When Sb incorporated on the As sublattice (SbAs) (next to 3 Hf and 3 Mn) in trigonal MnHfAs2 (space group P-3m1, trigonal) (1-in-16 replacement) is calculated with r²SCAN, the density of states within about 0.4 eV of the Fermi level is 0.330 states/eV per atom, the spin polarisation near the Fermi level is 3.46 %, the net spin moment of the cell is 33 μB and the largest spin moment on one atom is 4.166 μB.

We ran r2SCAN+rVV10 on glassy 55.2ZnO·20.8SiO2·19.8SnO2·4.2Ga2O3 (remark: a learned potential made the glass) and found that its density is 5.025 g/cm³, its Young's modulus is 94.555 GPa, its mean coordination of the cations is 4.530, its mean bond length is 1.934 Å and its formation energy is -1.988 eV/atom.

We ran r²SCAN on BaNiSn3 (space group I4mm) (-2% biaxial strain in the (001) plane) and found that its volume is 25.0 Å³/atom.

When a Se-on-Zn antisite (SeZn) in monoclinic Zn3SeS2 (space group Cc, monoclinic) (4a site at x = 0.02, y = 0.41, z = 0.01, growth conditions giving the lowest defect formation energy) is calculated with r2SCAN with HSE06 band edges, the formation energy with Fermi level at valence band top (charge +2) is 1.04 eV, the formation energy with Fermi level at valence band top (charge +1) is 1.33 eV, the formation energy with Fermi level at valence band top (charge 0) is 2.23 eV, the formation energy with Fermi level at valence band top (charge -1) is 4.23 eV and the formation energy with Fermi level at valence band top (charge -2) is 6.52 eV.

When orthorhombic La3Ni2Si3 (space group Cmcm, orthorhombic) is calculated with r²SCAN, the field gradient Vzz (Ni) is 1.01 ×10²¹ V/m², the field gradient's asymmetry (Ni) is 0.49, the quadrupole coupling size (Ni) is 3.94 MHz and the highest NQR line (Ni) is 2.05 MHz.

When monoclinic Li2In2SiSe6 (space group Cc, monoclinic) (cell and ions relaxed in r2SCAN+rVV10) is calculated with G0W0 and the Wannier-Mott model, for the lowest exciton, which may be dark or indirect (remark: with the binding by the Wannier–Mott model), the calculated optical gap is 2.91 eV. When it is measured, the optical gap is 2.54 eV (at an unstated temperature).

We ran BEEF-vdW on tetragonal Zr2Co (space group I4/mcm, tetragonal) and found that its net magnetic moment is 0.00 μB/atom.

We ran HSE03 on CaCu4In (space group F-43m) (-0.75% uniaxial strain along [001]) and found that its calculated band gap is 0.00 eV.